Al3 Ga2 Mg3 Zn1 (P-62m); SevenNet-0 (machine-learned potential); cell volume per atom: 18.5 A^3/atom
In1 Nb3 Ti4 (P4/mmm); r2SCAN; largest local spin moment inside an integration sphere: 0.74 μB
CsAu2As (Cmcm); HSE06; calculated energy band gap: 1.50 eV
AgAu3Al (P21/c); r2SCAN; cell volume per atom: 17.8 A^3/atom
Al7 Co16 Zr6 (Fm-3m); r2SCAN; average Bader volume of Zr: 15.4 Å^3; average Bader volume of Co: 16.2 Å^3; average Bader volume of Al: 6.6 Å^3
Cu2 Sr1 Zn2 (C2/c); r2SCAN; strontium 4d density of states at the Fermi energy per eV per strontium atom: 0.63; copper 3d density of states at the Fermi energy per eV per copper atom: 0.077; zinc 3d density of states at the Fermi energy per eV per zinc atom: 0.007
Cu2ZnSnTe3Se (Cm), electrons; HSE06 with spin–orbit coupling; maximum power factor divided by relaxation time at room temperature with a Seebeck coefficient magnitude of at least 100 μV/K: 2.0 ×10¹⁰ W/(m K² s); maximum power factor divided by relaxation time at 600 K with a Seebeck coefficient magnitude of at least 100 μV/K: 9.2 ×10¹⁰ W/(m K² s); maximum power factor divided by relaxation time at 900 K with a Seebeck coefficient magnitude of at least 100 μV/K: 20 ×10¹⁰ W/(m K² s)
Cd1 P4 (P21/c); vdW-DF2; cell volume per atom: 23.0 A^3/atom [observed: volume = 20.67 Å³/atom (diffraction)]
TaNi2Ga (Fm-3m); N12; lowest zone-centre optic mode frequency (negative when imaginary): 152.5 cm-1
La3InGa2 (P4/mmm); r2SCAN; CIE 1976 lightness: 83; CIE a*: -5; CIELAB b* (+ yellow, − blue): 1; C* (CIELAB color): 5
C7H6CuN4 (Cmcm); r2SCAN+rVV10; band gap pressure coefficient: 2.1 meV/GPa; calculated slope of Eg versus the natural logarithm of volume: -0.05 eV; calculated change in the smallest direct energy gap per unit volumetric strain: -0.05 eV; volume scaling exponent of the magnetic moment: 0.04; bulk modulus (K): 21.6 GPa
Cu2 O1 (Pn-3m), H-N pair (H(i)–N(O)); HSE06 (remark: shallow levels aren't counted); charge state stable across the entire band gap: 0 e
Co1 Si3 Y2 (P6/mmm); r2SCAN; unscreened Drude plasma frequency ħω_p: 3.22 eV; minimum Drude plasma frequency over polarization directions: 3.04 eV; first (lowest) plasmon energy: 16.34 eV; percentage of solar radiation absorbed by an opaque slab: 51 %; T_vis of a 10 nm film: 31 %; width of the photon-energy range with hyperbolic dispersion: 0.00 eV
Ag2 F1 O3 P1 (C2/c), free carriers (electrons); r2SCAN with spin–orbit coupling; max. power factor/τ (T = 300 K): 2.9 ×10¹⁰ W/(m K² s); max. power factor/τ (T = 600 K): 7.7 ×10¹⁰ W/(m K² s); max. power factor/τ (T = 900 K): 13 ×10¹⁰ W/(m K² s)
Ta6NiPt3 (Amm2); PBEsol (remark: doubtful: it relaxed to a cell whose proportions differ from the given one's by over 8%); cell volume per atom: 16.2 A^3/atom
Be1 Cd3 Te4 (I-42m), at a temperature of 300 K; r2SCAN+rVV10; lattice thermal conductivity (kL): 4.1 W/m-K; κL (isotopically pure): 4.2 W/m-K; lattice thermal conductivity κL for 100 nm grains: 2.0 W/m-K; phonon thermal diffusivity: 3.3 mm²/s; constant-volume heat capacity: 1.26 MJ/(m³ K); heat-capacity-weighted relative anharmonic linewidth (% of phonon frequency): 1.2
C2 Mg1 O6 V1 (R-3); r2SCAN+U shifted to the HSE06 gap; refractive index n (λ → ∞): 1.73; high-frequency dielectric constant ε∞: 3.00; optical constant n at 589 nm: 1.76; Δn(λ → ∞): 0.205; double refraction for 589 nm light: 0.219; νd: 44
TiSnS3Se (Pm), at 2 GPa; r2SCAN+D3(BJ) (remark: without LO-TO splitting); maximum zone-center phonon frequency (no LO-TO splitting): 355 cm-1
Ag1 Li3 Lu3 Zn2 (P-62m); HSE06; cell volume per atom: 21.1 A^3/atom
Au6 Pd2 Ta1 (C2/m); r2SCAN; second-order elastic constant C11: 191 GPa; second-order elastic constant C12: 145 GPa; second-order elastic constant C13: 140 GPa; second-order elastic constant C22: 211 GPa; second-order elastic constant C23: 165 GPa; second-order elastic constant C33: 206 GPa
Pm-3m ScF3(110) on R-3c IrF3(10-14); r2SCAN+rVV10; ideal work of separation: 2.02 J/m^2; shortest nearest-neighbor distance across the interface: 1.98 Å; interfacial dipole: 0.842 eV
Cu1 La1 Pt1 Sn2 (I-4m2); r2SCAN; CIE 1976 lightness: 74; CIE a*: 2; CIELAB b* (+ yellow, − blue): 5; C* (CIELAB color): 6
Rh3NiGa2 (P-3m1), (11-20) surface, 6.3 Å film; PBEsol+DMFT; largest persistent d-electron local moment in the paramagnet: 0.739 μB; largest instantaneous d-electron local moment: 1.196 μB
amorphous Al0.6Ta0.4O1.38N0.35 on GaN; r2SCAN (remark: a learned potential made the glass); ρ (insulator): 5.490 g cm⁻³; ε∞ of the gate dielectric: 3.770
ordered Zr0.5Ti0.5O2 (P1); r2SCAN (remark: signs depend on the cell's orientation); d31: -1.2 pC/N; d32: -1.8 pC/N; d33: 0.3 pC/N; d34: 0.4 pC/N; d35: -1.7 pC/N; d36: 5.5 pC/N
monoclinic ZrO2 (P21/c), Ge on Zr's site next to N on O's site; r2SCAN; (4+/3+) charge transition level above the VBM: 0.29 eV; (3+/+) charge transition level above the VBM: 1.28 eV; (+/−) charge transition level above the VBM: 1.42 eV; (−/3−) charge transition level above the VBM: 3.51 eV
Al7 Cu4 Ge1 O16 (P2/m); r2SCAN+U; crystal density: 4.81 g cm⁻³; energy relative to the most stable decomposition products: 58 meV atom⁻¹; density of states at the Fermi level: 0.33 per eV per atom
Hf2 Mg3 N6 Ti1 (C2/m); HSE06 with spin–orbit coupling; electrical conductivity per relaxation time σ/τ of the undoped material in its most conductive direction at 900 K: 0.00023 ×10¹⁸ per Ω m s; σ/τ (no doping, second principal direction, T = 900 K): 0.00021 ×10¹⁸ per Ω m s; undoped σ/τ along the least conducting axis at 900 K: 0.00016 ×10¹⁸ per Ω m s
Ba1 Ho2 S4 (Pnma); r2SCAN+rVV10; electron effective mass along [010]: 0.29 m0; electron m* (∥ c): 0.61 m0; electron effective mass along a: 1.0 m0
cubic YB6(111)/rhombohedral CaPdF6(01-12); r2SCAN+rVV10 (remark: this method failed a lab check: work of separation); ideal work of separation: 2.97 J/m^2
Ho3 N4 O1 P1 (I4/mcm); r2SCAN; bulk modulus B: 196 GPa
Fe2 La1 O6 Sn1 (P1); r2SCAN+U (remark: without LO-TO splitting); maximum zone-center phonon frequency (no LO-TO splitting): 623 cm-1